CaBiO2Cl (space group P21/m) / r2SCAN shifted to the HSE06 gap / E$_{onset}$ (direct absorption, α = 1/μm) 4.94 eV / computed absorption onset relative to the band gap 0.30 eV / E$_{onset}$ (direct absorption, α = 10/μm) 5.20 eV / linear absorption coefficient (direct transitions, 589 nm) 0.00 per μm / photovoltaic efficiency limit of a 0.5 μm film from direct optical transitions 0.0 %
beta-RuP$_{4}$ (space group P$\bar{1}$), interstitial H, at the defect's most favorable μ limit / r2SCAN with HSE06 band edges / energy of defect formation with the Fermi level at the gap centre 1.71 eV
InTe (space group R3m), -3% equibiaxial strain in (0001) / PET-MAD-S 1.6+D3(BJ) (machine-learned potential) / average volume per atom 34 A^3/atom; vs measured: unstrained InTe (Fm-3m): volume = 29.22 Å³/atom (diffraction)
β-BeI$_{2}$ / optB86b-vdW / average volume per atom 33 A^3/atom; vs measured: volume = 33.01 Å³/atom (diffraction)
Rh$_{4}$ZrMg$_{2}$Ge (space group P4/mmm) / DFT (r2SCAN) / reflectance at a wavelength of 450 nm 51 % / reflectance at a wavelength of 550 nm 53 % / reflectance at a wavelength of 633 nm 53 % / reflectance at a wavelength of 650 nm 51 %
AlRuNiZr (space group F$\bar{4}$3m) / DFT (r2SCAN) / net magnetic moment μ 0.2 μ_B/atom
AuCu on diamond(110) / DFT (r2SCAN) / specific interface energy γ$_{i}$ 4.72 J m-2
sinoite (Si$_{2}$ON$_{2}$), N-on-O antisite / r2SCAN with HSE06 band edges / zero-phonon line for electron capture in charge state 0 4.39 eV / relaxation energy for electron capture in charge state 0 1.08 eV / mean phonon energy of the q → q − 1 electron-capture transition with q = 0 92 meV / Huang–Rhys factor S (lower bound, electron capture, q = 0) 11.8 / classical nonradiative multiphonon (NMP) barrier for electron capture in charge state 0 2.53 eV
Sn$_{2}$Zn$_{2}$AsP$_{3}$ (space group C2) / hybrid DFT (HSE06) / computed min. direct gap 1.40 eV / computed band gap including spin-orbit coupling 1.36 eV / ρ$_{calc}$ 4.75 g/cm^3 / decomposition energy ΔE$_{d}$ (compound minus competing phases) 3 meV per atom
IrRuMg$_{4}$Si$_{2}$ (space group P$\bar{6}$m2) / DFT (r2SCAN) / bulk modulus K 106 GPa
MgCs$_{2}$Te$_{2}$ (space group P$\bar{4}$m2) / r2SCAN+rVV10 / ρ$_{calc}$ 4.45 g/cm^3 / decomposition energy ΔE$_{d}$ (compound minus competing phases) 144 meV per atom / cohesive energy per atom 2.82 eV per atom
Ca2Bi (space group I4/mmm), (101) surface, ending in Ca over Bi, from the bulk band edges / hybrid DFT (HSE06) / surface ionization potential 2.7 eV
zinc-blende CdSe (space group F$\bar{4}$3m) / r2SCAN+rVV10 / maximum phonon frequency 206 cm⁻¹ / frequency of the uppermost LO branch as q → 0 206 cm⁻¹ / average phonon frequency 124 cm⁻¹ / Debye temperature from the mean phonon frequency 238 K / max. phononic bandgap width 27 cm⁻¹ / energy of zero-point lattice vibrations 23.0 meV per atom; vs measured: zone-centre LO phonon = 209 cm⁻¹ (zincblende, 300 K); CdSe (P63mc): Debye temperature = 181 K
Na$_{2}$RbH$_{3}$ (space group Immm), +1.5% uniaxial deformation along [001] / DFT (LDA) / average volume per atom 17 A^3/atom
NaNdCu2F8 (space group I422) / DFT (r2SCAN) (remark: 4f levels left out) / energy above hull (E$_{hull}$) 4 meV per atom / ρ$_{calc}$ 4.78 g/cm^3 / net magnetic moment excluding 4f moments 0.00 μB per formula unit
zinc-blende GaAs (space group F-43m), Cu on Ga's site next to Si on As's site / DFT (r2SCAN) (remark: Cu_Ga–Si_As can rearrange into a lower defect) / E$_{b}$ for (Cu$_\text{Ga}$–Si$_\text{As}$)$^{1-}$ from Cu$_\text{Ga}^{0}$ + Si$_\text{As}^{1-}$ (energy released on pairing) 0.24 eV / E$_{b}$ for (Cu$_\text{Ga}$–Si$_\text{As}$)$^{2-}$ from Cu$_\text{Ga}^{1-}$ + Si$_\text{As}^{1-}$ (energy released on pairing) -0.17 eV / E$_{b}$ for (Cu$_\text{Ga}$–Si$_\text{As}$)$^{3-}$ from Cu$_\text{Ga}^{2-}$ + Si$_\text{As}^{1-}$ (energy released on pairing) -0.86 eV
Al2Si2O7 (space group C2/c), B on Si's site / r2SCAN with HSE06 band edges (remark: further charges may be stable) / N$_{unpaired}$ (q = 0) 1 / N$_{unpaired}$ (q = -1) 0.00
B3 BeTe, temperature: 300 / r2SCAN+rVV10 / c-axis phonon thermal conductivity κ$_{ph}$ at T = 300 K (Boltzmann transport equation, r²SCAN meta-GGA) 83.42 W/m·K
AuPd$_{15}$Ti$_{4}$ (space group P4/mmm) / DFT (r2SCAN) / elastic shear modulus 82 GPa / tensile modulus 214 GPa
HfSiO4 (space group Cmmm), +2.4% biaxial strain in the (010) plane, other dimensions held / DFT (PBEsol) (remark: doubtful: two programs disagree under PBEsol) / strain energy E$_{s}$ 26.04 meV per atom
Al$_{2}$InSc$_{9}$ (space group P4/mmm) / DFT (r2SCAN) / average volume per atom 22 A^3/atom
C$_{2}$N$_{2}$S$_{3}$ (space group Pnma), P = 4 GPa / optPBE-vdW / hole effective mass (harmonic mean over directions) 1.937 m_e
BiGd$_{15}$O$_{24}$ (space group R3) / hybrid DFT (HSE06) / computed energy gap 4.5 eV
Zn8AlGa (space group C2/m) / PET-OMAD-S (machine-learned potential) / average volume per atom 15 A^3/atom